DFT results

Ta3TeI7 (space group P6_3mc, hexagonal), bromine-on-iodine substitution (Br_I) (site 2 of 3), 1 in 28 by HSE06+D3(BJ) (remark: doubtful: it includes the strain energy of another functional's geometry) → substitution energy -0.42 eV
Ga3Cu2Y2 (space group Cmcm, orthorhombic) by DFT-r2SCAN → electric field gradient (EFG) Vzz at copper nuclei -2.78 ×10²¹ V/m², electric field gradient asymmetry η at the copper nucleus 0.13, size of the Cu NMR quadrupolar coupling CQ 14.8 MHz, highest zero-field quadrupole resonance frequency of the Cu nuclei 7.43 MHz
BaZrI6O18 (space group P-1, triclinic) by r²SCAN shifted to the HSE06 gap → long-wavelength refractive index 1.95, high-frequency dielectric constant 3.81, refractive index at 589 nm 2.00, birefringence in the long-wavelength limit 0.079, birefringence at 589 nm 0.085, Abbe value 27
Sc2ZrSn (space group P4/mmm) by DFT-r2SCAN → real part of the relative permittivity at 633 nm 1.1, optical dielectric constant (imaginary part, 633 nm) 12
Sn6SbSe3S2 (space group C2/m) by r²SCAN+rVV10 → Sn 5s partial density of states at the Fermi level per eV per Sn atom 0.12, Sn 5p partial density of states at the Fermi level per eV per Sn atom 0.14, Sb 5s partial density of states at the Fermi level per eV per Sb atom 0.019, Sb 5p partial density of states at the Fermi level per eV per Sb atom 0.50, Se 4p partial density of states at the Fermi level per eV per Se atom 0.24, S 3p partial density of states at the Fermi level per eV per S atom 0.13
amorphous Co73B27 by DFT-r2SCAN (remark: a learned potential made the glass) → vibrational specific heat (harmonic, T = 100 K) 0.220 kJ/(kg K), vibrational specific heat (harmonic, T = 150 K) 0.321 kJ/(kg K), vibrational specific heat (harmonic, T = 200 K) 0.385 kJ/(kg K), vibrational specific heat (harmonic, T = 250 K) 0.427 kJ/(kg K), vibrational specific heat (harmonic, T = 300 K) 0.456 kJ/(kg K), vibrational specific heat (harmonic, T = 400 K) 0.489 kJ/(kg K)
Ta4Nb2W5 (space group P-1) by DFT-r2SCAN → real part of the relative permittivity at 633 nm -2.8, optical dielectric constant (imaginary part, 633 nm) 22
InNi2F8 (space group C2/m, monoclinic) by rVV10 (remark: not the ground state; doubtful) → lowest zone-center optical phonon frequency (negative if imaginary) 82.95 cm⁻¹
NiLiPd6Pt4 (space group I4/mmm, tetragonal) by DFT-r2SCAN (remark: without LO-TO splitting) → highest-frequency Γ mode without LO–TO splitting 432 cm⁻¹
CrSO4F (space group C2/c, monoclinic) by GW (G0W0@r²SCAN) → computed band-gap energy 4.97 eV
Pb3SbF9 (space group P4/nmm, tetragonal) by r²SCAN, of the electrons alone, at long wavelengths → Δn 0.032, n 1.766
SnLiCsAs2 (space group C2/m, monoclinic) by r²SCAN+rVV10 → E_above_hull 39 meV per atom, cohesive energy of the solid 2.96 eV/atom, density 4.45 g/cm3, formation energy per atom including spin-orbit coupling -0.563 eV/atom
tetragonal BiOCl (space group P4/nmm), on the r2SCAN+rVV10 structure by PBE0 → computed band-gap energy 4.27 eV [lab value: band gap = 3.19 eV (indirect)]
MgGe2Bi2 (space group R-3m, rhombohedral) by r²SCAN+rVV10 → density 7.60 g/cm3, energy relative to competing phases 251 meV per atom, cohesive energy of the solid 2.86 eV/atom, total DOS at the Fermi energy 0.27 per eV per atom
SnPt4Ba2Sb3 (space group P-4m2, tetragonal) by DFT-r2SCAN → unscreened Drude plasma energy 4.21 eV, minimum unscreened ħω_p over polarizations 2.60 eV, lowest bulk plasmon energy 12.20 eV, Q_LSP (−ε′/ε″) at 633 nm 0.23, opaque-surface solar absorptance α_sol 44 %, daylight transmission at 10 nm thickness 37 %
zirconium germanate (ZrGeO4) (space group I4_1/a, tetragonal), oxygen self-interstitial (O_i), in the growth that favours it most by r²SCAN with HSE06 band edges → formation energy at the VBM for charge state +2 1.57 eV, formation energy at the VBM for charge state +1 2.35 eV, formation energy at the VBM for charge state 0 3.46 eV, formation energy at the VBM for charge state -1 6.89 eV, formation energy at the VBM for charge state -2 9.10 eV
potassium lutetium double phosphate (K3Lu(PO4)2) (space group P2_1/m, monoclinic) by DFT-r2SCAN → bulk modulus (K) 46.8 GPa
Cu2KCs2Cl6 (space group C2/m, monoclinic) by r²SCAN+U+rVV10 → formation energy per atom -1.55 eV/atom
Sr3GeSe4 (space group Pmn2_1, orthorhombic) by r²SCAN+rVV10 → spontaneous polarization 14.5 μC/cm2, ferroelectric switching barrier (upper bound) 18.5 meV per atom, polar double-well depth (upper bound) 18.5 meV per atom, upper bound on the theoretical polarization switching field 12.1 MV/cm, energy difference ΔE (non-polar reference minus polar structure) 18.5 meV per atom
Nb6MgO16 (space group P1, triclinic) by DFT-r2SCAN → density 5.04 g/cm3, energy relative to competing phases 61 meV per atom, cohesive energy of the solid 6.58 eV/atom
ordered Sn0.25Ge0.625Si0.125 (space group P3m1, trigonal), +3% uniaxial strain along [0001] by DFT-r2SCAN → atomic volume 26.0 Å3/atom
PmNdBr3 (space group C2/m, monoclinic) by r²SCAN+rVV10 (remark: 4f levels left out) → E_above_hull 0.0 meV per atom, density 5.55 g/cm3
zinc-blende BP (space group F-43m) by r²SCAN+rVV10 → bulk modulus B0 171 GPa [lab value: bulk modulus = 174 GPa (zinc blende, powder, 300 K, XRD in diamond anvil cell)]
rhombohedral antimony triiodide (space group R-3, rhombohedral), chromium-on-antimony substitution (Cr_Sb) by r²SCAN+rVV10 with HSE06 band edges → zero-phonon line energy E_ZPL for capture of a hole by the defect with charge -1 1.44 eV, dFC (hole capture, initial charge state -1) 0.58 eV, ⟨ħω⟩ (h⁺ capture, initial q = -1) 11 meV, S (Huang–Rhys, lower bound) for h⁺ capture at q = -1 53.9, classical activation barrier to radiationless hole capture at a centre of charge -1 0.31 eV, peak emission energy Eem for hole capture at charge -1 (if radiative) 0.86 eV
Ni2FeTi3P6O24 (space group R3, rhombohedral) by r²SCAN+U → effective mass of electrons along the crystallographic c axis 21 m₀
Pt3PdSi2 (space group Pmc2_1, orthorhombic) by DFT-r2SCAN → ε2^inter(3 eV) 14, ε2^inter(5 eV) 8.4
K2Mo3O10 (space group C2/c) by DFT-r2SCAN → atomisation energy per atom 5.34 eV/atom
antimony tritelluride (Sb2Te3) (space group Pnma, orthorhombic), no spin by r²SCAN+rVV10 → atomic volume 33.7 Å3/atom [lab value: Sb2Te3 (R-3m): volume = 31.97 Å³/atom (302 K, diffraction)]
SrSO4 (space group P21/c) by DFT-r2SCAN → mean on-site interatomic force constant (IFC) for Sr 103 N/m, mean on-site interatomic force constant (IFC) for S 1249 N/m, mean on-site interatomic force constant (IFC) for O 360 N/m
Ir2TiMg2 (space group Cmmm, orthorhombic) by DFT-r2SCAN → size of the Ti NMR quadrupolar coupling CQ 2.81 MHz, highest zero-field quadrupole resonance frequency of the Ti nuclei 0.586 MHz
GaIn2Cd3P3Se3 (space group Cm, monoclinic), +1.6% biaxial strain in the (010) plane by DFT-HSE06 → computed direct gap Eg,dir 1.215 eV, strain-induced change in total energy 4.842 meV per atom, average in-plane stress (tensile positive) 1.836 GPa
Cd0.3125Mg0.6875S0.9375Se0.0625/ZnS0.25Se0.75 on GaAs(110) by HSE06 + spin-orbit coupling → Ec(ZnS0.25Se0.75) - Ec(Cd0.3125Mg0.6875S0.9375Se0.0625) -0.107 eV, Ev(Cd0.3125Mg0.6875S0.9375Se0.0625) - Ev(ZnS0.25Se0.75) -0.966 eV, computed energy gap of Cd0.3125Mg0.6875S0.9375Se0.0625 3.441 eV, computed energy gap of ZnS0.25Se0.75 2.367 eV